Computed values

1. B2 ScRu in Pm-3m: DFT-r2SCAN crystal density 7.45 g cm⁻³, energy above the convex hull of competing phases -34 meV atom⁻¹, atomization energy per atom 5.72 eV atom⁻¹, electronic DOS g(EF) 0.76 per eV per atom [observed: density = 7.4 g/cm³ (B2)]
2. Rb2NaMnBr6 in I4/m: r2SCAN+U crystal density 3.81 g cm⁻³, energy above the convex hull of competing phases 40 meV atom⁻¹
3. omega-phase titanium, [11̄00] axis strained uniaxially by +0.5%: DFT (LDA) average DOS within approximately ±0.2 eV of the Fermi level 0.982 states/eV per atom, mean Fermi velocity ⟨vF⟩ 2.416 10⁵ m/s, strain energy Es 0.086 meV atom⁻¹, axial stress under uniaxial loading (tensile positive) 0.750 GPa
4. monoclinic zirconium trichloride in C2/m, #12: DFT-HSE06 theoretical energy band gap 1.18 eV
5. B2 InY in Pm3̄m, #221: DFT (LDA) average DOS within approximately ±0.2 eV of the Fermi level 0.460 states/eV per atom, mean Fermi velocity ⟨vF⟩ 4.044 10⁵ m/s, isotropic shear modulus μ (Hill approximation) 24.15 GPa, aggregate Young's modulus Y (VRH) 65.02 GPa, elastic constant C11 79.05 GPa, elastic constant C12 66.25 GPa
6. SbTe2 in C2/m: r2SCAN+rVV10 crystal density 6.28 g cm⁻³, atomization energy per atom 2.67 eV atom⁻¹, electronic DOS g(EF) 0.143 per eV per atom
7. tetragonal PbSrI in P4/nmm, #129: r2SCAN+rVV10 crystal density 6.62 g cm⁻³, energy above the convex hull of competing phases 61 meV atom⁻¹, atomization energy per atom 3.35 eV atom⁻¹, electronic DOS g(EF) 0.36 per eV per atom
8. AuCu3-type Pd₃La: DFT-PBE V/N 18.9 A^3/atom [observed: volume = 18.89 Å³/atom (diffraction)]
9. trigonal Al₃NiPt in P3m1, #156: DFT-PBEsol compression modulus 151 GPa
10. hexagonal diamond Si in P63/mmc, +2.25% shear strain between [1-100] and [11-20]: WC (remark: doubtful: the gap is so narrow that the bands may be crossed or inverted) theoretical energy band gap 0.12 eV [observed: unstrained Si (4-layer polytype, P63/mmc): band gap = 1.2 eV (optical transmission)]
11. Fe2GeN3 in Cmc21: DFT-r2SCAN crystal density 5.53 g cm⁻³, energy above the convex hull of competing phases 51 meV atom⁻¹, atomization energy per atom 4.70 eV atom⁻¹, electronic DOS g(EF) 0.28 per eV per atom
12. AlB2-type niobium diboride, at 4 gigapascals: DFT-PBE V/N 9.1 A^3/atom
13. Na2HgO2 in I4/mmm, at 2.5 GPa: DFT-PBEsol wavenumber of the lowest-lying optical phonon at the Brillouin zone centre (negative if imaginary) 102.1 1/cm, lattice thermal conductivity (κxx + κyy + κzz)/3 at room temperature 7.440 W m⁻¹ K⁻¹, κph(300 K) perpendicular to the c axis 6.622 W m⁻¹ K⁻¹, c-axis lattice thermal conductivity at room temperature 9.078 W m⁻¹ K⁻¹, mean κ_lat of the monoisotopic crystal at room temperature 7.495 W m⁻¹ K⁻¹
14. wurtzite aluminum antimonide, under biaxial strain of +1.5% in the (0001) plane, other dimensions fixed: DFT-PBEsol (remark: doubtful) static εr 13.4 [observed: unstrained AlSb (F-43m): static permittivity = 11 (300 K)]
15. silver, under biaxial strain of -3% in the (001) plane, other dimensions fixed: PBE+D3(BJ) product of resistivity and electron mean free path in the ab plane 8.159 10⁻¹⁶ Ω m², ρ0 × λ (∥ c) 8.092 10⁻¹⁶ Ω m², strain energy Es 24.84 meV atom⁻¹, avg. in-plane stress (+ = tension) -8.492 GPa
16. tetragonal Tl₃SI in P4mm, #99: DFT-r2SCAN magnetic moment 0.00 μB/atom
17. tetragonal Ru₅WTa₂B₂ in P4/mbm, #127: DFT-r2SCAN magnetic moment 0.00 μB/atom
18. tetragonal CuK₂Br₄ in P4/mmm, #123: DFT-PBEsol near-EF spin polarization 11.87 %, isotropic shear modulus μ (Hill approximation) 6.73 GPa, aggregate Young's modulus Y (VRH) 16.80 GPa, elastic constant C11 21.14 GPa, elastic constant C12 4.23 GPa, elastic constant C13 6.97 GPa
19. orthorhombic Cr₂ThB₆ in Immm, #71: DFT-r2SCAN flat-surface absorptance averaged over the solar spectrum 41 %, −Re(ε)/Im(ε) at a wavelength of 633 nm 0.13, optical reflectance for 633 nm light 56 %, variation of reflectance R with polarisation at 633 nm 18 points, second-highest principal plasma energy divided by the highest 0.80
20. magnesiocoulsonite (V₂MgO₄): r2SCAN+rVV10 V/N 10.4 A^3/atom [observed: volume = 10.66 Å³/atom (diffraction)]
21. Mn4B3C in Pm: DFT-r2SCAN maximum on-site magnetic moment 2.32 Bohr magnetons, saturation magnetisation μ_0M_s 1.55 T, absolute spin polarisation at the Fermi level 38 %, E(lowest non-FM order) − E(FM) 66 meV per magnetic atom
22. ZrS2Cl2 in C2/m: HSE06+D3 magnetic moment 0.00 μB/atom
23. hexagonal close-packed yttrium: DFT (LDA) average DOS within approximately ±0.2 eV of the Fermi level 1.900 states/eV per atom, mean Fermi velocity ⟨vF⟩ 2.613 10⁵ m/s
24. α-lithium aluminate: DFT-HSE06 theoretical smallest direct band-gap energy Eg,dir 8.64 eV
25. α-calcium pentafluoroaluminate: DFT-r2SCAN crystal density 2.95 g cm⁻³, energy above the convex hull of competing phases 5 meV atom⁻¹, atomization energy per atom 5.46 eV atom⁻¹
26. NaCa3S2Br3 in P3m1: r2SCAN+rVV10 crystal density 2.97 g cm⁻³, energy above the convex hull of competing phases 94 meV atom⁻¹, atomization energy per atom 4.22 eV atom⁻¹
27. orthorhombic VKOS in Pmm2, #25, lattice fixed to that of KVOSe: DFT-r2SCAN theoretical energy band gap 0.00 eV
28. double perovskite AlSr₂SbO₆: DFT-r2SCAN V/N 11.7 A^3/atom
29. CsCl-type cobalt aluminide, [001] axis strained uniaxially by -2%: optB86b-vdW ρ0 × λ (∥ c) 18.79 10⁻¹⁶ Ω m², strain energy Es 3.725 meV atom⁻¹, axial stress under uniaxial loading (tensile positive) -5.248 GPa
30. rock salt magnesium selenide: DFT-PBEsol V/N 20.2 A^3/atom
31. trigonal Al₃Rh₂Ru in P3̄m1, #164: PET-OMAD-S (machine-learned potential) polycrystalline transverse sound velocity 3.688 km/s, Debye temperature (elastic) 518.1 K
32. tetragonal Cu₃YBa₂O₆ in P4/mmm, #123: r2SCAN+rVV10 crystal density 6.22 g cm⁻³, energy above the convex hull of competing phases -16 meV atom⁻¹, atomization energy per atom 5.38 eV atom⁻¹ [observed: density = 6.19 g/cm³ (tetragonal oxygen-defect perovskite, single crystal, X-ray density from cell, single-crystal X-ray diffraction)]